crystal	space group	case	functional	remark	theoretical bandgap [eV]	lab value
CdZn₂Y₂	P4/mbm	-	HSE06	-	0.00	-
ordered AgIn₀.₅Ga₀.₅O₂	P2/c	2/2 superlattice	HSE06	-	1.77	-
PuY₃K₄Se₈	R-3m	-	HSE06	-	2.25	-
LaTiₓSc₁₋ₓO₃ (x = 0.125)	Pnma	disordered solid solution	HSE06	-	2.46	-
Y2AuP2O	C2/m	-	HSE06	-	0.00	-
SrGe₂As₂	P4₂mc	-	HSE06	-	0.53	-
orthorhombic dicalcium silicide	-	-	r²SCAN	-	0.54	band gap = 0.9 eV (298 K, from conductivity slope or optical absorption edge, not stated which)
C₂BrNO	P-1	with the lattice vectors of C₂ClNO	evGW0@r2SCAN	-	6.21	-
LaTl₂CsBr₆	R3	-	HSE06	-	4.60	-
AlIn₅	C2/m	-	HSE06	doubtful: it relaxed to a cell whose proportions differ from the given one's by over 8%	0.00	-
LaSr₂SbO₆	P2₁/c	-	HSE06	-	5.52	-
V₇S₈	C2	-	HSE06	-	0.83	-
WSb₂O₆	P2₁/c	-	r²SCAN	-	0.78	WSb2O6 (P-1): band gap = 2.38 eV (nanostructure, UV-vis absorption edge of a suspension)
SnCeRb₂S₄	P2/m	-	HSE06	-	0.91	-
NiCoMn₅	R3m	-	r2SCAN+rVV10	-	0.00	-
TiZr₄Ca₇O₁₆	Cm	-	HSE06	-	1.77	-
BeMg₄Se₅	I-4	-	HSE06	-	3.79	-
SnGe4C	P3m1	-	HSEsol	-	0.00	-
Pb3HgTe4	P-43m	-	HSE06	doubtful: so small a gap may close between the k-points	0.06	-
NbSrO₃	Pnma	-	r²SCAN	-	0.00	-
Sn₂CaRb₂Se₄	C2/m	-	r2SCAN+rVV10	-	0.97	-
MgPt9Zn2	P4/mmm	-	r²SCAN	-	0.00	-
γ-titanium aluminide	-	-	rSCAN	-	0.00	TiAl (phase not stated): band gap = 0 eV (metallic, no gap)
Au₃RhTa₄	I4/mmm	-	HSE12	-	0.00	-